hexagonal AuHf4N3 (gold hafnium nitride) (P63/mmc) by r2SCAN → energy above hull 67 meV/atom, cohesive energy 6.93 eV/atom, states at Fermi level 0.29 per eV per atom, unenhanced Sommerfeld coefficient 5.52 mJ/(mol K²), density 14.44 g/cm³, formation energy with spin-orbit coupling -1.534 eV/atom
orthorhombic CrFeB (chromium iron boride) (Fmmm) by r2SCAN → energy above hull 118 meV/atom, cohesive energy 4.95 eV/atom, states at Fermi level 0.45 per eV per atom, unenhanced Sommerfeld coefficient 3.21 mJ/(mol K²), density 7.10 g/cm³
tetragonal Sr2AgAu3Sn4 intermetallic (P-4m2) by r2SCAN → energy above hull 0.0 meV/atom, cohesive energy 3.52 eV/atom, states at Fermi level 0.35 per eV per atom, unenhanced Sommerfeld coefficient 8.3 mJ/(mol K²), density 8.90 g/cm³, formation energy with spin-orbit coupling -0.552 eV/atom
monoclinic Ba2Sr3Au2 intermetallic (C2/m) by r2SCAN → energy above hull 15 meV/atom, cohesive energy 2.82 eV/atom, states at Fermi level 0.71 per eV per atom, unenhanced Sommerfeld coefficient 11.69 mJ/(mol K²), density 5.20 g/cm³, formation energy with spin-orbit coupling -0.494 eV/atom
monoclinic Ti8Bi2Sb (titanium bismuth antimonide) (C2/m) by r2SCAN → energy above hull 57 meV/atom, cohesive energy 4.29 eV/atom, states at Fermi level 0.44 per eV per atom, unenhanced Sommerfeld coefficient 11.4 mJ/(mol K²), density 7.40 g/cm³, formation energy with spin-orbit coupling -0.219 eV/atom
LaSb2 (P21/c) by r²SCAN+rVV10 → energy above hull 0.0 meV/atom, cohesive energy 4.32 eV/atom, states at Fermi level 0.03 per eV per atom, unenhanced Sommerfeld coefficient 0.21 mJ/(mol K²), density 6.87 g/cm³, formation energy with spin-orbit coupling -1.047 eV/atom; vs measured: LaSb2 (Cmce): formation enthalpy -276 kJ/mol (300 K, direct-reaction isoperibol calorimetry)
orthorhombic Sc3Zn2Ga3 intermetallic (Cmcm) by r2SCAN → energy above hull 48 meV/atom, cohesive energy 3.53 eV/atom, states at Fermi level 0.40 per eV per atom, unenhanced Sommerfeld coefficient 7.52 mJ/(mol K²), density 5.48 g/cm³
tetragonal Cu3NbO4 (copper niobium oxide) (I-42m) by r2SCAN → energy above hull 206 meV/atom, cohesive energy 5.03 eV/atom, states at Fermi level 0.04 per eV per atom, unenhanced Sommerfeld coefficient 0.72 mJ/(mol K²), density 5.84 g/cm³
SrEuPBr (R3m) by r²SCAN+rVV10 → energy above hull 9 meV/atom, cohesive energy 4.16 eV/atom, states at Fermi level 0.22 per eV per atom, unenhanced Sommerfeld coefficient 2.08 mJ/(mol K²), density 4.86 g/cm³
Pd5Se2 (C2/c) by r2SCAN → energy above hull 38 meV/atom, cohesive energy 3.85 eV/atom, states at Fermi level 0.52 per eV per atom, unenhanced Sommerfeld coefficient 8.61 mJ/(mol K²), density 9.97 g/cm³
Pd2BiTe (P-6m2) by r2SCAN → energy above hull 0.0 meV/atom, cohesive energy 3.54 eV/atom, states at Fermi level 0.47 per eV per atom, unenhanced Sommerfeld coefficient 4.44 mJ/(mol K²), density 10.28 g/cm³, formation energy with spin-orbit coupling -0.320 eV/atom
hexagonal HfVB4 (hafnium vanadium boride) (P6/mmm) by r2SCAN → energy above hull 41 meV/atom, cohesive energy 6.85 eV/atom, states at Fermi level 0.30 per eV per atom, unenhanced Sommerfeld coefficient 4.26 mJ/(mol K²), density 8.56 g/cm³, formation energy with spin-orbit coupling -0.881 eV/atom